Simulation summary

We ran GW (G0W0@PBE) on HfPtSi (hafnium platinum silicide) in #216 and found that its calculated energy gap is 1.69 eV. When SnSi3 in Fmm2 (on the lattice of GeSi3) is calculated with PBEsol, the calculated energy gap is 0.00 eV. When BeS (beryllium sulfide) in #216 (in the BeSe lattice) is calculated with PBEsol+D3+SOC, the calculated energy gap is 3.19 eV. When unstrained BeS (F-43m) is measured, the band gap is 5.5 eV. When TaAs2 (tantalum arsenide) in #12 is calculated with HSE06, the calculated energy gap is 0.00 eV. When rock-salt NaCl in #225 (at a pressure of 6 GPa) is calculated with GW (G0W0@PBE), the calculated energy gap is 8.78 eV. In experiments on NaCl (Fm-3m) at ambient pressure, the band gap is 8.97 eV. We ran HSE06@PBE on fluorite-type PbF2 and found that its calculated energy gap is 5.66 eV. Experimentally, it has a band gap of 5.0 eV (cubic). When HfNbB2 (hafnium niobium boride) in #166 is calculated with r2SCAN, the calculated energy gap is 0.00 eV. We ran PBEsol on monoclinic WP2 (110) (5.8 Å thin film) and found that its calculated energy gap is 0.00 eV. Experimentally, bulk WP2 (Cmc21) has a band gap of 0 eV (a metal, no gap). We ran r2SCAN on KMn2RhO6 in P63/mcm and found that its calculated energy gap is 1.98 eV. We ran r2SCAN on In2NP in #115 (in the In2NAs lattice) and found that its calculated energy gap is 0.00 eV. When cubic perovskite RbPbBr3 is calculated with GW (G0W0@PBE), the calculated energy gap is 2.56 eV. When Ti2InB (titanium indium boride) in #194 (in the Ti2InC lattice) is calculated with LDA (VWN), the calculated energy gap is 0.00 eV. We ran HSE06@PBE on ZB GaAs (at a pressure of 2 GPa) and found that its calculated energy gap is 1.50 eV. In experiments on GaAs (cubic, F-43m) at ambient pressure, the band gap is 1.4 eV (298 K). We ran HSE06 on Hg3Re2O8S2 in #64 and found that its calculated energy gap is 4.95 eV. We ran HSE06 on NaVMoO6 (sodium vanadium molybdenum oxide) in #8 and found that its calculated energy gap is 4.25 eV. We ran r2SCAN on LaPt2Al2 in P4/nmm and found that its calculated energy gap is 0.00 eV.